Calculations on BaGa₂I₄ (I4/mmm) with r2SCAN+rVV10 yield a V/N of 42.0 Å³/atom. With r2SCAN, we obtain for LaPtN (P4/mmm) a V/N of 18.2 Å³/atom. Calculations on Nb2FeC (P63/mmc) with PBE yield a V/N of 13.6 Å³/atom. Calculations on LiCrVF₆ (P-31c) with r2SCAN yield a V/N of 10.8 Å³/atom. With r2SCAN, we obtain for lead sesquioxide (R-3c) a V/N of 17.9 Å³/atom. As measured, Pb2O3 (P21/c) has a volume of 15.28 Å³/atom (diffraction). With r2SCAN+rVV10, we obtain for U₅Sb₄ (P6₃/mcm) a V/N of 27.4 Å³/atom. Calculations on Li2CrCl6 (P-31m) with r2SCAN+rVV10 yield a V/N of 19.1 Å³/atom. Calculations on TiSnO₄ (Pc) with r2SCAN yield a V/N of 11.3 Å³/atom. With GFN1-xTB (tight binding), we obtain for gallium(III) arsenide (biaxially strained by +3% in the (001) plane) a V/N of 24.7 Å³/atom. As measured, unstrained GaAs (F-43m) has a volume of 22.59 Å³/atom (diffraction). With r2SCAN+rVV10, we obtain for Cs₂Zn₂Te₅ (C2/m) a V/N of 35.8 Å³/atom. With r2SCAN, we obtain for manganese dihydride (P4₁2₁2) a V/N of 9.9 Å³/atom. Calculations on NiAgIr₂ (P4/mmm) with PET-OMat-S (machine-learned potential) yield a V/N of 14.3 Å³/atom. With r2SCAN+rVV10, we obtain for Tl₂GeI₄ (Pbca) a V/N of 40.3 Å³/atom. Calculations on Na2BiCuCl6 (R3) with r2SCAN yield a V/N of 26.1 Å³/atom. Calculations on Li₂PtCl₆ (Fm-3m) with PET-OMat-S (machine-learned potential) yield a V/N of 24.5 Å³/atom. Calculations on CaCN2 (R-3m) (+3% uniaxial strain along [0001]) with PET-OMat-S (machine-learned potential) yield a V/N of 15.0 Å³/atom. In the lab, unstrained CaCN2 (R-3m) shows a volume of 14.54 Å³/atom (diffraction).